DFT results

According to G0W0+BSE, CF4 phase II ((001) biaxial strain, ε = +1%) has a binding energy of the lowest Q = 0 exciton of 3.628 eV, a first bright exciton energy E_X of 12.02 eV and a 589 nm refractive index with excitonic contributions included of 1.294.
At the HSE06+BSE level, PbH4 (#217) shows a binding energy of the lowest Q = 0 exciton of 0.990 eV, a first bright exciton energy E_X of 4.860 eV and a 589 nm refractive index with excitonic contributions included of 1.905.
According to HSE06+BSE, Cs3BiO4 (#44) has a binding energy of the lowest Q = 0 exciton of 2.135 eV and a first bright exciton energy E_X of 2.133 eV.
According to HSE06+BSE, Hf2CN4 (P-3m1) (+3% biaxial strain in the (0001) plane, other dimensions held) has a binding energy of the lowest Q = 0 exciton of 0.352 eV and a 589 nm refractive index with excitonic contributions included of 2.540.
According to HSE06+BSE, C8H12N4 (#2) has a binding energy of the lowest Q = 0 exciton of 3.662 eV.
At the HSE06+BSE level, MgSnSi2O7 (#5) shows a binding energy of the lowest Q = 0 exciton of 0.673 eV, a first bright exciton energy E_X of 4.832 eV, an optical reflectivity at a wavelength of 589 nm of 8.458 % and a RI at 589 nm of 1.820.
At the G0W0+BSE level, HfTiSi2O8 (I-4m2) shows a binding energy of the lowest Q = 0 exciton of 0.645 eV, a first bright exciton energy E_X of 4.614 eV and a 589 nm refractive index with excitonic contributions included of 2.100.
According to HSE06+BSE, C10H10O4Te2 (P-1) has a binding energy of the lowest Q = 0 exciton of 1.132 eV and a first bright exciton energy E_X of 2.565 eV.
At the HSE06+BSE level, KCN5O2 (#9) shows a binding energy of the lowest Q = 0 exciton of 3.776 eV and a first bright exciton energy E_X of 2.790 eV.
According to HSE06+BSE, Al2B3N5 (#119) (at 2 GPa) has a binding energy of the lowest Q = 0 exciton of 0.332 eV and a 589 nm refractive index with excitonic contributions included of 2.107.
According to HSE06+BSE, anatase TiO2 (I41/amd) (+3.38% shear strain between [001] and [100]) has a binding energy of the lowest Q = 0 exciton of 0.332 eV, a first bright exciton energy E_X of 3.683 eV and a 589 nm refractive index with excitonic contributions included of 2.544. In the lab, TiO2 (I41/amd) shows an exciton binding of 0.18 eV (for the direct exciton, relative to the direct gap, at 20 K, by photoemission and ellipsometry, on an n-doped single crystal). In the lab, unstrained TiO2 (anatase, I41/amd) shows a refractive index of 2.55 (powder).
At the HSE06+BSE level, CaF2 (#136) shows a binding energy of the lowest Q = 0 exciton of 1.690 eV, a first bright exciton energy E_X of 7.600 eV and a 589 nm refractive index with excitonic contributions included of 1.516. Experiment gives CaF2 (Fm-3m) an exciton binding energy of 1 eV (single crystal, from exciton peak to conduction band bottom, spectra accuracy about 0.6 eV, X-ray emission/quantum yield spectra). Experiment gives CaF2 (fluorite, Fm-3m) a refractive index of 1.43 (at 1000 nm).